Calculated properties

| Compound | Symmetry | experiment | Functional | Remark | Result |
|---|---|---|---|---|---|
| Na2LiAlAs2 | Ibam | - | HSE06 | - | calculated minimum vertical gap between the valence and conduction bands 2.26 eV; calculated band-gap energy (incl. SOC) 1.94 eV |
| Ag2ZnZr2F14 | C2/m | - | HSE06 | - | calculated minimum vertical gap between the valence and conduction bands 3.04 eV |
| shirokshinite (F2KMg2NaO10Si4) | - | - | r2SCAN | - | calculated minimum vertical gap between the valence and conduction bands 6.14 eV |
| BaCa2(CO3)2F2 | Cmcm | - | r2SCAN | - | calculated minimum vertical gap between the valence and conduction bands 5.50 eV |
| BaCo(SO4)2 | P-3 | - | r2SCAN+U | - | calculated minimum vertical gap between the valence and conduction bands 3.72 eV |
| BaIn2O4 | P21/c | band gap 2.8 eV (monoclinic, powder, diffuse reflectance) | LDA | - | calculated minimum vertical gap between the valence and conduction bands 1.46 eV |
| RbCdVCl6 | C2 | - | HSE06 | - | calculated minimum vertical gap between the valence and conduction bands 3.06 eV |
| BiI3 | P-31m | BiI3 (R-3): smallest direct gap 1.96 eV (single crystal, spectroscopic ellipsometry), band gap 1.7 eV (direct) | r2SCAN+rVV10 | - | calculated minimum vertical gap between the valence and conduction bands 2.55 eV; calculated band-gap energy (incl. SOC) 1.26 eV |
| C14H19N3O3 | P-1 | - | HSE06 | - | calculated minimum vertical gap between the valence and conduction bands 4.29 eV; calculated band-gap energy (incl. SOC) 4.26 eV |
| Cl2FPu | R3m | - | HSE06 | - | calculated minimum vertical gap between the valence and conduction bands 3.40 eV |
| CsI3Sn | Pnma | - | optB86b-vdW | it relaxed far from the starting structure | calculated minimum vertical gap between the valence and conduction bands 0.84 eV |
| Sr2Cu(BO3)2 | P21/c | - | HSE06 | - | calculated minimum vertical gap between the valence and conduction bands 4.32 eV |